Computed values

orthorhombic V₂SiO₅ in Fddd, orthorhombic; PBEsol+U; high-frequency dielectric constant ε∞: 4.64; ionic permittivity: 5.06; real part of the refractive index: 2.15; optical anisotropy Δn: 0.113; sub-bandgap reflectance: 0.134; electronic polarisability: 11.7 Å³ per formula unit
tetragonal Ru₂Ge₃; r²SCAN; volumetric mass density: 9.14 g/cm3 [experimental value: Ru2Ge3 (orthorhombic Ru2Ge3 type, Pbcn): density = 9.23 g/cm³ (X-ray density)]
cubic double perovskite Ba₂ZnWO₆; r2SCAN with independent particles and HSE06's gap, at 589 nm; Δn at 589 nm (for hν < direct Eg): 0.000; refractive index at 589 nm (for photon energies below the direct gap): 2.18
trigonal Ca(SCN)₂·4H₂O in P3₂21, trigonal; HSE; calculated minimum vertical gap between the valence and conduction bands: 5.66 eV; calculated energy gap including spin-orbit interaction: 5.66 eV
monoclinic ordered Ga₀.₅Al₀.₂₅In₀.₂₅As₀.₇₅Sb₀.₂₅ in Cm, monoclinic; HSE; average volume per atom: 25.7 Å3/atom
monoclinic ordered LiSn₀.₅Ge₀.₅S₂ in Cm, monoclinic; BEEF-vdW; conduction-band effective mass: 0.54 m0
Zr3SSe5 in P3m1, at 1 GPa; GW (G0W0 from HSE06); calculated bandgap energy: 1.13 eV
CuScS2 in P3m1; r²SCAN; effective longitudinal optical phonon frequency: 39 meV
Cu2GaAlS4 in I-42m; r²SCAN; largest component of the Pockels tensor: 0.64 pm/V; max. electro-optic FOM (n³r): 11.0 pm/V; maximum n³r/ε with ε along the applied field: 1.21 pm/V
monoclinic Mg₂HgTe₃ in Cc, monoclinic; r2SCAN+rVV10; Mg RMS displacement per axis at 298 K: 0.152 Å; Hg RMS displacement per axis at 298 K: 0.187 Å; Te RMS displacement per axis at 298 K: 0.141 Å
fergusonite LuNbO₄ in C2/c, monoclinic, same cell size and shape as DyNbO₄; HISS; calculated lowest direct bandgap: 6.220 eV; directionally averaged hole effective mass (harmonic mean): 1.649 m0
tetragonal ordered Ga₀.₇₅Al₀.₂₅N in I-42m, tetragonal; r²SCAN; electron Fröhlich coupling constant α: 0.51; large electron polaron binding energy: 48.2 meV; phonon-renormalised electron mass (Fröhlich polaron): 0.247 m0; Fröhlich hole–LO-phonon coupling constant α: 1.29; Fröhlich polaron binding energy for holes: 123.8 meV; Fröhlich polaron mass for holes: 1.591 m0
tetragonal In₄As₃S in I-42m, tetragonal; r2SCAN+rVV10; bulk elastic modulus: 53 GPa
ilmenite-type LiNbO3 in R-3; optB88-vdW; average volume per atom: 11.3 Å3/atom [experimental value: volume = 11.26 Å³/atom (diffraction)]
tetragonal Y₄CuSe₃ in I4/mmm, tetragonal; r²SCAN; Y 4d partial density of states at the Fermi level per eV per Y atom: 1.03; Cu 3d partial density of states at the Fermi level per eV per Cu atom: 0.094; Se 4p partial density of states at the Fermi level per eV per Se atom: 0.10
TiO2 in Pbcn; r²SCAN; electron DOS effective mass: 2.4 m0; effective density of states at the conduction band edge at room temperature: 9e+19 cm⁻³; ΔE to next CB: 0.00 eV; hole effective mass mh*: 3.5 m0; density-of-states mass md* for holes: 3.9 m0; Nv at room temperature: 1.9e+20 cm⁻³ [experimental value: TiO2 (anatase, I41/amd): hole mass = 0.8 m_e]